Within r2SCAN+D3(BJ), hexagonal RhTiGe in P6<sub>3</sub>/mmc is found to have a mean atomic volume of 14.4 Å³ per atom.
Within r2SCAN+U and HSE06, CoB2O4 in C2/c is found to have a highest LO frequency of the IR-active modes of 1255 cm^-1.
Within HSE06 with spin–orbit coupling, holes in cubic CsSnBr3 in Pm-3m is found to have a maximum PF/τ at 900 K with a Seebeck coefficient of at least 100 μV/K in magnitude of 4.6 ×10¹⁰ W/(m K² s).
Within r2SCAN meta-GGA, cubic AlAg<sub>6</sub>Sr<sub>12</sub> in Im-3 is found to have a heat of formation of -0.17 eV/atom.
Within r2SCAN+U, tetragonal MoFe<sub>3</sub>Ba<sub>4</sub>O<sub>12</sub> in P4/mmm is found to have an opposite-spin valence band edge below the VBM of 0.06 eV and an opposite-spin conduction band edge above the CBM of 1.04 eV.
Within DFT (PBEsol), cubic titanium(IV) sulfide (+2.25% shear strain between [110] and [001]) is found to have a mean distance to the closest neighbouring atom of 2.403 Å, a shortest Ti nearest-neighbour distance of 2.399 Å and a longest center-to-vertex distance in the Ti coordination polyhedron of 2.412 Å.
Within r2SCAN meta-GGA, La6MgZn2 in Immm is found to have an average Bader volume per La atom of 33.0 Å³, an average Bader volume per Mg atom of 32.7 Å³ and an average Bader volume per Zn atom of 27.8 Å³.
Within r2SCAN meta-GGA, LiInSi2O6 in C2/c is found to have an In quadrupolar coupling magnitude of 56.7 MHz, a highest-frequency In NQR line of 9.10 MHz, a principal EFG component V<sub>zz</sub> at the Si site of -2.68 ×10²¹ V/m² and a silicon electric field gradient (EFG) asymmetry parameter of 0.55.
Within r2SCAN meta-GGA, CuTaS3 in Pnma is found to have a calculated E<sub>gap</sub> of 0.62 eV. In the lab, CuTaS3 (Pnma) shows a band gap of 1.24 eV (photoluminescence).
Holes in orthorhombic magnesium silicon phosphide in Pna2<sub>1</sub> was studied in HSE06 with spin–orbit coupling, where its thermopower S with 1e+18 carriers/cm³ at 900 K equals 680 μV/K, its thermopower S with 1e+19 carriers/cm³ at 900 K equals 483 μV/K, its thermopower S with 1e+20 carriers/cm³ at 900 K equals 297 μV/K and its thermopower S with 1e+21 carriers/cm³ at 900 K equals 156 μV/K.
Within r2SCAN meta-GGA, CdZnS2 in P-4m2 is found to have a shear modulus G of 24.2 GPa, a Young's modulus of 65.0 GPa, a Poisson ratio of 0.34, a mass density of 4.50 g cm⁻³, a bulk modulus of 68.6 GPa and a universal anisotropy index A^U of 0.97.
Within Meep, on r2SCAN with the gap of HSE06, triclinic Bi<sub>3</sub>La<sub>19</sub>Ba<sub>5</sub>S<sub>29</sub> in P1 (gap: HSE06, wavelength: 248, period: 100, width: 30, height: 150) is found to have a wire-grid polarizer extinction ratio at 248 nm of 51.3 dB and a wire grid polarizer transmission (248 nm) of 41 %.
monoclinic ZnCd<sub>2</sub>PbSe<sub>4</sub> in Cm (+0.8% biaxial strain in the (010) plane) was studied in B3LYP, where its calculated minimum direct band gap equals 2.151 eV.
AuIn<sub>2</sub> on top of In<sub>2</sub>AsP (110) was studied in r2SCAN with HSE06 band edges (remark: this method failed its lab check), where its barrier height Φ<sub>Bp</sub> equals 0.66 eV.
orthorhombic NbRbS<sub>3</sub> in Cmc2<sub>1</sub> was studied in r2SCAN+rVV10, where its principal EFG component V<sub>zz</sub> at the Rb site equals 1.77 ×10²¹ V/m², its rubidium electric field gradient (EFG) asymmetry parameter equals 0.27, its Rb quadrupolar coupling magnitude equals 5.72 MHz, its highest-frequency Rb NQR line equals 2.90 MHz, its principal EFG component V<sub>zz</sub> at the Nb site equals 8.59 ×10²¹ V/m² and its niobium electric field gradient (EFG) asymmetry parameter equals 0.07.
Within r2SCAN+rVV10, KLiCeSe3 in P21/m is found to have a Li quadrupolar coupling magnitude of 0.038 MHz, a highest-frequency Li NQR line of 0.021 MHz, a principal EFG component V<sub>zz</sub> at the Ce site of 7.21 ×10²¹ V/m² and a cerium electric field gradient (EFG) asymmetry parameter of 0.20.
Within r2SCAN meta-GGA, rhombohedral CuNiMn<sub>2</sub>Sb<sub>2</sub> in R3m is found to have a d ln M/d ln V of 0.14 and a bulk modulus of 100 GPa.
Sr<sub>2</sub>ZnN<sub>2</sub> (110) covered by hexagonal CdSe (11-20) was studied in r2SCAN+rVV10 with HSE06 band edges, where its valence band offset (film relative to the substrate) equals -0.22 eV and its conduction band offset (film relative to the substrate) equals -0.39 eV.
Ga on Sn's site next to Zn on Sn's site in rutile SnO2 in P42/mnm was studied in PBE0 (remark: the host may rearrange around Ga_Sn–Zn_Sn(0)), where its E<sub>bind</sub> (energy released on pairing) for Ga<sub>Sn</sub><sup>×</sup> + Zn<sub>Sn</sub><sup>×</sup> ⇌ (Ga<sub>Sn</sub>–Zn<sub>Sn</sub>)<sup>×</sup> equals 1.38 eV.
orthorhombic HfAsSe in Immm was studied in r2SCAN meta-GGA, where its lightness (L*) equals 70, its redness (a*) equals 1, its CIE 1976 b* coordinate equals 0.00 and its C*<sub>ab</sub> equals 1.
Within r2SCAN meta-GGA, SrIrGe3 in I4mm is found to have a density of electronic states at ε<sub>F</sub> of 0.32 per eV per atom.
The (10-12) surface of Y2MnRu3 in P63/mmc was studied in r2SCAN meta-GGA, where its vacuum work function equals 3.25 eV.
orthorhombic Zn<sub>2</sub>Cu<sub>3</sub>Sr<sub>3</sub> in Cmcm was studied in r2SCAN meta-GGA, where its density of electronic states at ε<sub>F</sub> equals 0.56 per eV per atom.
Within r2SCAN+U shifted to the HSE06 gap, trigonal Fe<sub>2</sub>YBa<sub>3</sub>O<sub>9</sub> in P3m1 is found to have a calculated optical absorption onset relative to E<sub>g</sub> of 0.05 eV, a direct absorption onset at α = 10 μm⁻¹ of 1.38 eV, a direct contribution to the absorption coefficient at 589 nm of 0.0053 per μm and a theoretical maximum power conversion efficiency of a 0.5 μm thick solar cell from direct absorption of 24.2 %.
Hf4TaRu5 in P4/mmm was studied in r2SCAN meta-GGA, where its shear modulus G equals 98.7 GPa, its Young's modulus equals 257 GPa, its Poisson ratio equals 0.30, its mass density equals 14 g cm⁻³, its bulk modulus equals 219 GPa and its universal anisotropy index A^U equals 0.12.
orthorhombic Al<sub>2</sub>InN<sub>3</sub> in Cmc2<sub>1</sub> was studied in r2SCAN meta-GGA, where its electron effective mass for density of states calculations equals 0.28 m0, its effective density of states in the conduction band at 300 K equals 3.7e+18 cm^-3, its CB1–CB2 separation equals 2.29 eV, its effective hole mass equals 1.6 m0, its density of states effective mass of holes equals 2.1 m0 and its VB effective density of states at 300 K equals 7.7e+19 cm^-3.
Within HSE06 hybrid DFT, tetragonal Ti<sub>2</sub>CaSrN<sub>4</sub> in P4mm is found to have an optical dielectric constant of 6.57, a n of 2.56, a birefringence of 0.071, a below-gap reflectance of 0.193 and an α<sub>e</sub> of 17.3 Å³ per formula unit.
Within optB88-vdW, a neutral vacancy on the Ag sublattice (VAg) in tetragonal Ag<sub>2</sub>SrTe<sub>2</sub> in I4/mmm (25-atom cell) is found to have a calculated widest band gap in the vicinity of the Fermi level of 0.743 eV and a calculated highest occupied to lowest unoccupied eigenvalue gap of 0.000 eV.
A vacancy on the S sublattice (VS) in laurite (ruthenium disulphide) (in the growth that favours it most) was studied in r2SCAN with HSE06 band edges, where its energy of formation for net charge 0 with the electron chemical potential at the VBM equals 2.57 eV.
Within a photodiode's simulation (drift-diffusion, with HSE06's gap and carriers and r2SCAN+rVV10's spectrum), monoclinic ThAg<sub>2</sub>Ba<sub>2</sub>Se<sub>5</sub> in C2/m (remark: for evenly absorbed light, since the calculation absorbs none) is found to have a photodiode cut-off frequency of 1.904 GHz and a saturation photocurrent density of 526.8 A/cm².
rhombohedral SnAu<sub>2</sub>Sb in R3m was studied in vdW-DF-cx, where its mean density of states in a window of roughly ±0.2 eV centred on E<sub>F</sub> equals 0.435 states/eV per atom and its average electron speed at the Fermi level equals 9.670 10⁵ m/s.
VS in P-6m2 (on the lattice of TiS) was studied in HSE06 hybrid DFT, where its mean density of states in a window of roughly ±0.2 eV centred on E<sub>F</sub> equals 0.726 states/eV per atom and its average electron speed at the Fermi level equals 3.752 10⁵ m/s.